- ScYTeO6 (space group P-31c, no. 163): r²SCAN one-dimensional rms displacement of Y atoms at 0 K 0.036 Å, one-dimensional rms displacement of Sc atoms at 0 K 0.041 Å, one-dimensional rms displacement of Te atoms at 0 K 0.028 Å, one-dimensional rms displacement of O atoms at 0 K 0.055 Å
- Ga3Ag3Ca(010) surface (space group P21/m, no. 11), 10.9 Å film: r²SCAN E_vac − E_F 3.89 eV
- Al4Pt3Rh (space group R3, no. 146): GGA-PBEsol N(E) within ~0.4 eV of E_F 0.413 states/eV per atom
- Na2Mg(CO3)2 (space group R-3): AM05, Reuss's bound, as under hydrostatic pressure incompressibility 58 GPa [lab value: bulk modulus 71.1 GPa (single crystal, synchrotron single-crystal XRD in a diamond-anvil cell to 13.7 GPa)]
- InMn2P2 (space group Cmmm, no. 65), on the lattice of Mn2InB2: PET-OMat-S (machine-learned potential) (remark: without LO-TO splitting) highest optical phonon frequency at Γ 589 cm^-1
- MgCoGeO4 (space group Imma): r²SCAN+U n(O 2p) per atom summed over filled states 5.2, mean energy of the filled oxygen 2p states measured from the valence band edge -3.89 eV
- Ba2GeO2S2 (space group P21/m): r²SCAN effective electron mass at 2° to the c direction 0.37 m0, m_n* at 2° to the bc-plane normal 0.78 m0, effective electron mass in the b direction 1.2 m0
- Zn9Ag2Sr (space group R-3m, no. 166): r²SCAN g(E_F) 0.21 per eV per atom
- Nd2PdGeRu2O12 (space group P312, no. 149): r²SCAN+rVV10 formation energy per atom -1.92 eV/atom
- wurtzite GaP (space group P63mc, no. 186), +3% biaxial strain in the (11-20) plane: HSE06 calculated direct gap E_g,dir 2.077 eV [lab value: GaP (P63mc): band gap 2.19 eV (nanostructure, film, 10 K, photoluminescence excitation)]
- IrRe7 (space group P-6m2, no. 187): time-dependent LDA main EELS peak energy (TDDFT) 28.9 eV
- RbCo(SeO4)2 (space group P-1): r²SCAN+U conduction-band effective mass 6.50 m0
- C8H10Br3NO8Pb (space group P-1): r²SCAN+rVV10 n(Pb 6p) per atom summed over filled states 0.9, mean energy of the filled lead 6p states measured from the valence band edge -4.28 eV, n(C 2p) per atom summed over filled states 2.4, mean energy of the filled carbon 2p states measured from the valence band edge -6.07 eV, n(O 2p) per atom summed over filled states 4.8, mean energy of the filled oxygen 2p states measured from the valence band edge -4.81 eV
- Sn2AlMgBa (space group I-4m2, no. 119), +0.75% shear strain between [001] and [100]: HSE06 (remark: without LO-TO splitting) highest optical phonon frequency at Γ 245 cm^-1
- NiAs-type MgTe (space group P63/mmc), Cu on Mg's site: r²SCAN+rVV10 with HSE06 band edges (remark: further charges may be stable) zero-phonon line for electron capture in charge state 0 0.82 eV, E_rel (e⁻ capture at q = 0) 0.26 eV, average phonon energy for electron capture in charge state 0 19 meV, lower-bound Huang-Rhys factor for capture of an electron by the defect with charge 0 13.8, classical barrier for nonradiative electron capture in the 0 charge state 0.30 eV, emission peak energy for radiative electron capture in charge state 0 0.56 eV
- IrTiSi (space group P-6m2, no. 187): r²SCAN length of lattice vector a 4.163 Å, c lattice constant 2.864 Å, density ρ 10.36 g cm⁻³, mean nearest-neighbour distance 2.535 Å, mean Si–neighbor distance (3 nearest neighbors) 2.404 Å
- TiPuKO5 (space group C2/c, no. 15): HSE06 calculated smallest direct gap 2.51 eV
- C10H8F6N8O (space group Cc, no. 9): r²SCAN+rVV10 shifted to the HSE06 gap long-wavelength index of refraction 1.67, high-frequency relative permittivity 2.77, refractive index n (λ = 589 nm) 1.70, Δn (long-wavelength limit) 0.338, birefringence Δn at 589 nm 0.376, constringence 28
- amorphous Si40N40O20 (at.%), substitutional Se impurity at the N site (SeN), mean over sites: HSE06 (remark: this method failed its lab check in oxides; a learned potential made the glass) trap level E_t − E_v (+/0) 3.04 eV, trap depth E_c − E_t (+/0) 1.64 eV, trap level E_t − E_v (0/-) 2.39 eV, trap depth E_c − E_t (0/-) 2.30 eV, trap level E_t − E_v (+/-) 2.71 eV, trap depth E_c − E_t (+/-) 1.97 eV
- In6Mg5Sr (space group Cmmm, no. 65): r²SCAN average Sr Bader charge 1.21 e, average Mg Bader charge 1.32 e, average In Bader charge -1.30 e
- defect chalcopyrite Ga2HgTe4 (space group I-4, no. 82), electron carriers: r²SCAN + spin-orbit coupling (remark: The undoped crystal's own electrons and holes change the coefficient by 10 μV/K or more up to 10¹⁸ per cm³ at 900 K, and the second set's often at heavier doping and lower temperature too. Those values hang on the gap, and on giving electrons and holes the same relaxation time. r2SCAN usually makes a gap too narrow. HSE06 gives these bands a gap of 1.25 eV) Seebeck coefficient S at T = 900 K and doping concentration 1e+18 cm⁻³ -551 μV K⁻¹, Seebeck coefficient S at T = 900 K and doping concentration 1e+19 cm⁻³ -370 μV K⁻¹, Seebeck coefficient S at T = 900 K and doping concentration 1e+20 cm⁻³ -191 μV K⁻¹, Seebeck coefficient S at T = 900 K and doping concentration 1e+21 cm⁻³ -76 μV K⁻¹
- AlTiO3 (space group R-3, no. 148), on the lattice of TiRuO3: GGA-PBEsol frequency of the lowest Γ-point optical mode (negative values denote imaginary frequencies) 179.5 cm^-1
- Ga2BaTe4 (space group Cccm, no. 66), at 300 K: r²SCAN+rVV10 phonon thermal conductivity along the a axis 2.7 W/mK, lattice thermal conductivity along the b axis 1.5 W/mK, κ_L,c 1.2 W/mK
- Al2ZnGeN4 (space group I-42m, no. 121): HSE06 frequency of the lowest Γ-point optical mode (negative values denote imaginary frequencies) 196.5 cm^-1